Computed values

According to r²SCAN, dithorium oxide phosphate [#64] (remark: without LO-TO splitting) has an ω_max(Γ) of 1224 cm-1.
At the a Pourbaix diagram (r2SCAN+rVV10, with tabulated energies of ions and oxides) level, CaY2S4 [#62] (pH: 7) shows an energy above the Pourbaix hull at pH = 7 and E = 1.23 V of 5.19 eV/atom, a dissolved plus gaseous atom fraction on an O- and H-free basis (pH = 7, E = 1.23 V) of 100 % and a volume of O-bearing solid corrosion products normalized to the volume of material consumed (pH 7, 1.23 V) of 0.0.
According to r2SCAN with HSE06 band edges, antisite Y on the Sr sublattice in Sr6Y2Ga4O15 [#5] (2b lattice site, (x, y, z) = (0, 0.94, 0.5), growth limit where this defect forms most easily) (remark: further charges may be stable) has a formation energy (E_F = E_g/2) of -0.37 eV.
At the r²SCAN level, the (010) facet of Ca4PtZn3 [#25] (Ca2PtZn termination above Ca2Zn2) shows a work function of 2.97 eV.
According to HSE, Sb vacancy in TaRuSb [F-43m] has a (2-/3-) triple acceptor level above the valence band of 1.14 eV.
At the r²SCAN level, Nb5Ru6Pt [#71] shows a bulk elastic modulus of 255 GPa.
At the r2SCAN+rVV10 level, amorphous Si37As33Se30 (at.%) (remark: a learned potential made the glass) shows a harmonic heat capacity at 500 K of 0.406 kJ/(kg K) and a harmonic heat capacity at 600 K of 0.411 kJ/(kg K).
At the r²SCAN level, Bi2MgO4 [#12] shows a per cent change in a-axis length for a unit-cell volume change of 1 per cent of 0.37, a Δb/b (%) per 1% ΔV/V of 0.17 and a percent change in lattice parameter c per 1% change in volume of 0.37.